Simulation summary

With HISS, we obtain for Al$_{Co}$ in Co4 Nb1 Ru1 (space group F-43m, cubic) (site fraction 1/16) (remark: doubtful: the cells may be in different spin or electronic states, so their differences needn't come from the stated change) an electronic DOS in a window of about ±0.4 eV centered on the Fermi energy of 0.260 states/eV per atom, a spin polarization ratio near the Fermi energy of -28.82 %, a total spin magnetic moment of the cell of 31.82 μB and a maximum local spin moment of 2.258 μB. With r²SCAN+rVV10 with HSE06 band edges, we obtain for mullite-type Bi$_{2}$Al$_{4}$O$_{9}$(010)/cubic Cu$_{3}$NbS$_{4}$(110) a valence-band edge of Bi$_{2}$Al$_{4}$O$_{9}$ above that of Cu$_{3}$NbS$_{4}$ of -1.60 eV. Calculations on wurtzite zinc monosulfide (space group P6$_{3}$mc, hexagonal) (at a temperature of 600 K) with r²SCAN yield a phononic part of the thermal conductivity of 15 W/m-K, a phonon thermal conductivity of the isotopically pure crystal of 15 W/m-K, a lattice thermal conductivity including grain-boundary scattering (100 nm grains) of 6.5 W/m-K, a phonon thermal diffusivity D$_{ph}$ of 7.1 mm²/s, a constant-volume heat capacity of 2.06 MJ/(m³ K) and an anharmonic phonon linewidth as a percentage of phonon frequency (weighted by heat capacity) of 4.1. With PBEsol, we obtain for a slab model of the (110) surface of Fe4 Ir1 (approx. thickness: 9 Å, orientation: {310} (parent cubic basis), substitution: Mn for outermost Fe) an electronic DOS in a window of about ±0.2 eV centered on the Fermi energy of 0.979 states/eV per atom, a spin polarization ratio near the Fermi energy of 6.40 % and a maximum local spin moment of 3.625 μB. With vdW-DF2, we obtain for Al1 Co1 Zn1 Zr1 (space group F-43m, cubic) a lowest q = 0 optical phonon frequency ν$_{opt}$ (minus sign if imaginary) of 115.7 cm-1. With r²SCAN, we obtain for Fe7Se8 (space group P3121) a shear modulus μ of 29.2 GPa, a tensile modulus of 76.4 GPa, a lateral contraction ratio ν of 0.31, a crystal density of 6.16 g/cm³, a bulk modulus under hydrostatic loading of 66.7 GPa and a universal elastic anisotropy index of 0.18. Calculations on Mo1 S4 Zr1 (space group Pmmn, orthorhombic) with PBEsol+DMFT yield a highest long-lived on-site d-electron moment in the paramagnetic (PM) phase of 0.332 μB, a largest instantaneous d-electron local moment of 1.776 μB and a quasiparticle mass enhancement 1/Z of 1.151. With r²SCAN + SOC, we obtain for K4(H3PO4)(HSO4)2(SO4) (space group P1) a SOC-induced valence-band spin splitting of 0.00 meV and a CB spin splitting of 0.00 meV. With r²SCAN, we obtain for a-CaAl (atomic ratio Ca:Al = 55:45) (remark: a learned potential made the glass) a harmonic heat capacity at 500 K of 0.714 J/g·K and a harmonic heat capacity at 600 K of 0.719 J/g·K. Calculations on conduction electrons in B1 Ca1 N3 Sr2 (space group P4/mmm, tetragonal) with r²SCAN + SOC yield a 900 K Seebeck coefficient when doped to 1e+18 carriers per cubic centimeter of -513 uV/K, a 900 K Seebeck coefficient when doped to 1e+19 carriers per cubic centimeter of -319 uV/K and a 900 K Seebeck coefficient when doped to 1e+20 carriers per cubic centimeter of -151 uV/K. With r²SCAN+U, we obtain for Ca2 Mn1 O6 Ru1 (space group P2$_{1}$/c, monoclinic) a formation energy per atom of -2.37 eV/atom. Calculations on Ti2Si5C7 (space group R3m) with r²SCAN yield a lowest q = 0 optical phonon frequency ν$_{opt}$ (minus sign if imaginary) of 58.23 cm-1. Calculations on O6 Sc1 Sr2 W1 (space group P2$_{1}$/c, monoclinic) with r²SCAN+U yield a crystal density of 6.40 g/cm³. Calculations on C$_{10}$H$_{11}$FeN$_{4}$O$_{3}$S (space group P-1, triclinic) with r²SCAN+rVV10 yield a mean Bader effective charge Q$_{B}$ of Fe of 1.24 e, a mean Bader effective charge Q$_{B}$ of C of 0.25 e, a mean Bader effective charge Q$_{B}$ of O of -0.70 e, a mean Bader effective charge Q$_{B}$ of N of -0.65 e, a mean Bader effective charge Q$_{B}$ of H of 0.11 e and a mean Bader effective charge Q$_{B}$ of S of -0.17 e. With r²SCAN, we obtain for TbWB4 (space group Pbam) (at 600 K) an intragrain lattice thermal conductivity along a for a grain size of 100 nm of 9.0 W/m-K, a lattice thermal conductivity κ$_{L}$ of an individual 100 nm crystallite along the b axis of 7.4 W/m-K and a κ$_{L}$ along c in a single 100 nm grain of 8.4 W/m-K. With r²SCAN+rVV10, we obtain for NiN2Se2 (space group C2/m) an E_above_hull of 43 meV/atom, an E$_{coh}$ per atom of 4.16 eV/atom and a crystal density of 4.08 g/cm³. Calculations on In3Ga4Sb3As4 (space group R3m) (-1% biaxial strain in the (10-10) plane) with PBEsol yield a cell volume per atom of 27.2 Å^3/atom. With HSE06, we obtain for stannous selenide (SnSe) (space group P6$_{3}$/mmc, hexagonal) a computed VBM–CBM gap of 0.00 eV. When SnSe (orthorhombic (GeS-type, Pnma)) is measured, the band gap is 0.89 eV (single crystal, 300 K, optical absorption). Calculations on Ca4 N2 Pb1 Tl1 (space group Amm2, orthorhombic) with r²SCAN yield a perceptual lightness L* of 74, a CIELAB a* of 4, a CIELAB b* (+ yellow, − blue) of 10 and a CIELAB chroma C* of 11. With GFN1-xTB (tight binding), we obtain for Al4NPAs2 (space group P-4m2) an arithmetic mean of the Voigt and Reuss shear moduli of 27.90 GPa, a polycrystalline Young's modulus (Hill) of 73.53 GPa, an elastic modulus C$_{11}$ of 129.5 GPa, an elastic modulus C$_{12}$ of 38.14 GPa, an elastic modulus C$_{13}$ of 50.25 GPa and an elastic modulus C$_{33}$ of 80.28 GPa. Calculations on Hf1 P1 Ru1 (space group P4/nmm, tetragonal) with Eliashberg theory (on r²SCAN's linear response, with PBEsol's spin-orbit correction) yield a linear specific heat coefficient γ$_{el}$ (r2SCAN, incl. any SOC correction) of 7.70 mJ/(mol K²), a T$_{c}$ (anisotropic Eliashberg, r2SCAN, any SOC correction included) of 5.8 K, an EPC constant λ of 0.74, an isotropic Migdal–Eliashberg critical temperature of 5.1 K, a r2SCAN pairing gap variation over the Fermi surface, with spin-orbit correction if any of 51 % and a defect-free London length λ$_{L}$ calculated with r2SCAN, including the spin-orbit correction if any of 61 nm. In experiments on Hf1 P1 Ru1 (hexagonal Fe2P type, P-62m), the superconducting temperature is 13 K. With r²SCAN and r²SCAN+rVV10, we obtain for ordered W$_{0.5}$Mo$_{0.5}$S$_{2}$ (space group P-6m2, hexagonal) (remark: signs depend on the cell's orientation) a r22 (electronic contribution) of 0.21 pm/V. Calculations on a-Al–La–Mg–O–N (25.8 at.% Al, 14.2 at.% La, 3 at.% Mg, 45 at.% O and 12 at.% N) with r²SCAN+rVV10 (remark: a learned potential made the glass) yield a glass-limit thermal conductivity at room temperature from Cahill's formula of 1.0 W/m-K, a high-temperature minimum thermal conductivity (Cahill model) of 1.2 W/m-K, a longitudinal sound velocity of 5.94 km s⁻¹ and a shear wave velocity of 3.11 km s⁻¹. Calculations on a film of orthorhombic Ni$_{2}$Si(001) on cubic Laves phase MgCu$_{2}$(100) with r²SCAN+rVV10 yield a work of separation W$_{sep}$ of 3.42 J/m2, a closest atomic contact across the interface of 2.34 Å and a junction contact potential of 0.493 eV. Calculations on In1 N2 Sb1 Ti4 (11-20) (space group P-6m2, hexagonal) (7.9 Å thick film) with HSE06 yield a work function of 3.66 eV. With r²SCAN, we obtain for Au1 In1 La1 (0001) (space group P-62m, hexagonal) (La$_{3}$Au termination above Au$_{2}$In$_{3}$) a work function of 2.78 eV. Calculations on La12 Ni6 Si1 (space group Im-3, cubic) with r²SCAN yield a mean Bader effective charge Q$_{B}$ of La of 0.88 e, a mean Bader effective charge Q$_{B}$ of Ni of -1.36 e and a mean Bader effective charge Q$_{B}$ of Si of -1.98 e. Calculations on conduction electrons in Cl1 Na3 O1 (space group Pm-3m, cubic) with HSE06 + SOC yield a 600 K Seebeck coefficient when doped to 1e+18 carriers per cubic centimeter of -461 uV/K, a 600 K Seebeck coefficient when doped to 1e+19 carriers per cubic centimeter of -267 uV/K and a 600 K Seebeck coefficient when doped to 1e+20 carriers per cubic centimeter of -102 uV/K. With DD-RSH-CAM, we obtain for Sn$_{i}$ in In2 O5 Sn1 (space group Cmcm, orthorhombic) (remark: further charges may be stable) a (+4/+2) level relative to the valence band maximum of 3.06 eV, a (+4/+2) level's depth below the conduction band minimum of 1.19 eV, a (+2/+1) level relative to the valence band maximum of 4.13 eV, a (+2/+1) level's depth below the conduction band minimum of 0.12 eV, a (+1/0) level relative to the valence band maximum of 4.22 eV and a (+1/0) level's depth below the conduction band minimum of 0.03 eV. Calculations on PbCuScSe3 (space group Cmcm) with r²SCAN shifted to the HSE06 gap yield a real part of the refractive index for E ∥ a at 589 nm of 3.93, a refractive index along the b axis at 589 nm of 3.76 and a n$_{c}$(589 nm) of 3.99. Calculations on BaPt(CN)4 (space group P4/mcc) with the Bethe-Salpeter equation (on r²SCAN's bands) yield a lowest singlet exciton binding energy from the Bethe–Salpeter equation of 1.245 eV, an energy offset ΔE of the lowest optically bright exciton from the lowest singlet state of 0.000 meV, a splitting between the lowest singlet and the first non-dark singlet of 0.000 meV, a total oscillator strength of the lowest bright exciton of 1.00 per nm³, a f$_{osc}$ (first bright exciton, optimal polarization) of 3.0 per nm³ and a ΔE$_{ST}$ of 297.3 meV. Calculations on Li2PbI4 (space group C2/m) with r²SCAN+rVV10 yield a 6s-projected electron count per Pb site in the occupied bands of 2.0, a DOS-weighted average of E − E$_{VBM}$ over occupied Pb 6s states of -6.91 eV, a 6p-projected electron count per Pb site in the occupied bands of 1.6, a 5p-projected electron count per I site in the occupied bands of 5.5 and a DOS-weighted average of E − E$_{VBM}$ over occupied I 5p states of -1.53 eV.